Q: What does HSE06@PBE give for AlSr₂NbO₆ (space group P4/mmm, no. 123)?
A: The computed direct band gap is 3.084 eV.

Q: What does MS2 give for LaV₂Al₂₀ (space group Fd-3m, no. 227)?
A: The V/N is 16.5 A^3/atom.
In experiments on it, the volume is 16.99 Å³/atom (293 K, diffraction).

Q: What does r2SCAN with HSE06 band edges give for K₃(SeO₄)F (space group I4/mcm, no. 140) (remark: only lower bounds)?
A: The EC − EF at the n-type dopability limit is 0.69 eV.

Task: estimate the PBEsol result for La₃B₂C₂N₂ (space group C2/m, no. 12).
Answer: V/N 15.3 A^3/atom

Task: estimate the r2SCAN+rVV10 result for C₂H₅ClN₄ (space group P2₁/c, no. 14).
Answer: energy above the hull (EAH) 282 meV atom⁻¹, energy of cohesion 4.09 eV per atom and ρ 1.53 g/cm³

Task: estimate the r2SCAN result for Li₄Ag₄Au (space group I4/mmm, no. 139).
Answer: density of states at the Fermi level with spin-orbit coupling 0.20 per eV per atom

Task: estimate the r2SCAN result for kappa-Hf₉W₄Fe.
Answer: DOS(EF) 0.93 per eV per atom

Task: estimate the a fit to the RPA's screening (on r2SCAN's bands) result for KLaNb₂O₇ (space group Amm2, no. 38).
Answer: range-separation parameter of the model dielectric function 1.35 Å⁻¹

Q: What does r2SCAN give for Ge substituting for Sn (9-fold site) in Sr3Ga2Sn3 (space group P21/m) (1 in 12)?
A: The computed ε(lowest unoccupied) − ε(highest occupied) is 0.000 eV.

Task: estimate the r2SCAN+rVV10 result for B2 LiTl(100) on top of MgCu2-type YPt₂(100).
Answer: interfacial work of separation 2.14 J/m2, minimum distance across the interface d_min 2.51 Å and work function difference (film minus the substrate) -1.04 eV

Task: estimate the HSE06 result for Li₂AuI (space group Fm-3m, no. 225).
Answer: computed E_gap 0.31 eV

Q: What does r2SCAN+U give for a (100)-oriented surface of Bi₃FeO₆ (space group Cmc2₁, no. 36) (terminated by Bi over O)?
A: The magnetization integrated within the sphere around each topmost Fe atom is 3.82 μ_B.

Q: What does PBEsol give for KAlS₃ (space group Cmc2₁, no. 36)?
A: The ρ is 2.347 g/cm³, the average distance from each atom to its closest neighbor is 2.440 Å, the unit-cell parameter a is 7.721 Å, the lattice constant b is 9.438 Å, the c is 6.301 Å and the average distance from the Al site to its 2 nearest neighbors is 2.301 Å.

Task: estimate the PBEsol result for Y₅Zr₃Ni₁₆As₁₂ (space group P-62m, no. 189).
Answer: RMS Fermi speed 0.15 ×10⁶ m/s, logarithmic moment ωln of the Eliashberg function 17 meV, ħω̄_2 19 meV, EPC constant λ × second moment of the phonon energy ⟨ω²⟩ 140 meV², phonon energy ħω where cumulative λ(ω) reaches λ/2 17 meV and high-energy cut-off of the phonon spectrum 40 meV

Q: What does r2SCAN give for Na₃Au₂ (space group P4₂/mnm, no. 136)?
A: The enthalpy of formation is -0.31 eV per atom.

Task: estimate the r2SCAN+rVV10 result for tetragonal Mo₃B₂(100) on top of cubic BAs(100), lattice match 2.
Answer: minimum distance across the interface d_min 1.78 Å

Task: estimate the r2SCAN+rVV10 result for Rb₂PdP₂ (space group Cmcm, no. 63).
Answer: enthalpy of formation -0.62 eV per atom

Task: estimate the optB88-vdW result for Ti2CuGe (space group P4/mmm) (+1% biaxial strain in the (001) plane, other dimensions held) (remark: doubtful: differences from other cells or methods may come from unequal k-meshes, smearings or other settings).
Answer: softest optical mode frequency at q = 0 (negative if unstable) 97.05 cm-1

Task: estimate the r2SCAN result for Sc₆Mn₃Ni₆RuGa₂ (space group C2/m, no. 12).
Answer: E(lowest collinear) − E(spin spiral) 12.6 meV per magnetic atom, turn angle per unit length of the magnetic spiral 222 ° per nm, pitch length of the magnetic spiral 16 Å and spin-spiral turn angle between the closest neighbors that turn, measured from collinear alignment 28 deg

Q: What does r2SCAN give for YTiO₃F (space group C2/m, no. 12)?
A: The compression modulus is 93 GPa.

Q: What does r2SCAN give for Na4Sr2SiP4 (space group Cc)?
A: The ρ is 2.58 g/cm³, the energy above the convex hull of competing phases is -12 meV atom⁻¹ and the energy of cohesion is 3.20 eV per atom.

Task: estimate the r2SCAN result for TiRe₃Ru₂B₉ (space group P-62m, no. 189).
Answer: ρ 10.36 g/cm³, energy of cohesion 6.73 eV per atom and electronic density of states at the Fermi level N(EF) 0.444 per eV per atom

Q: What does HSE06+SOC give for n-type carriers in In₂BP₃O₁₂ (space group P6₃/m, no. 176)?
A: The peak relaxation-time-normalized power factor at room temperature is 3.1 ×10¹⁰ W/(m K² s), the peak relaxation-time-normalized power factor at 600 K is 8.4 ×10¹⁰ W/(m K² s) and the peak relaxation-time-normalized power factor at 900 K is 15 ×10¹⁰ W/(m K² s).

Q: What does r2SCAN give for the (010) surface of CdSc22TcSe24S24 (space group P1)?
A: The surface energy γ is 0.30 J/m2.